First-principles data

- tetragonal CdMgRb2F6 [P4/mmm]: DFT (r2SCAN) mean atomic volume 15.4 Å³ per atom
- δ-lithium metaaluminate: DFT (r2SCAN) mean atomic volume 7.7 Å³ per atom [lab value: LiAlO2 (P41212): volume 10.52 Å³/atom (diffraction)]